Ti2Mn3Al in Cmmm | r2SCAN (remark: doubtful) | cell volume per atom 14.3 Å³ per atom
Ag3Al2Ga3 in C2/m | r2SCAN | cell volume per atom 18.4 Å³ per atom
C10H8N2O2S in P-1 | rVV10 | cell volume per atom 10.2 Å³ per atom; vs observed: volume = 10.55 Å³/atom (100 K, diffraction)
AsBi3Cr in C2/m | r²SCAN+rVV10 | cell volume per atom 27.9 Å³ per atom
ZrWO4 in Pc | r2SCAN | cell volume per atom 11.1 Å³ per atom
Np3Rb3S8Zr in R-3m | r²SCAN+rVV10 | cell volume per atom 29.2 Å³ per atom
AuNb2Pt in I4/mmm | r2SCAN | cell volume per atom 16.7 Å³ per atom
O6Sc2W in P42/mnm | HSE06 | cell volume per atom 11.7 Å³ per atom
In4LaZn in P21/m | r2SCAN | cell volume per atom 24.9 Å³ per atom
C22H24N2O18 in P-1 | r²SCAN+rVV10 | cell volume per atom 8.7 Å³ per atom
InAl3P3N in P3m1 | r²SCAN+D3(BJ) | cell volume per atom 18.8 Å³ per atom
CaO6V2 in C2/m, (001)-plane biaxial strain: -1.2% | HSE06 | cell volume per atom 14.9 Å³ per atom
MgRhRuZr in F-43m | r2SCAN | cell volume per atom 16.0 Å³ per atom
Zr2TiN3 in Immm | r2SCAN | cell volume per atom 11.3 Å³ per atom
Co2ZnZr2 in C2/m | SOGGA | cell volume per atom 15.1 Å³ per atom
Ge6HfNi6 in P6/mmm, (0001)-plane biaxial strain: -0.75% | PBEsol | cell volume per atom 12.9 Å³ per atom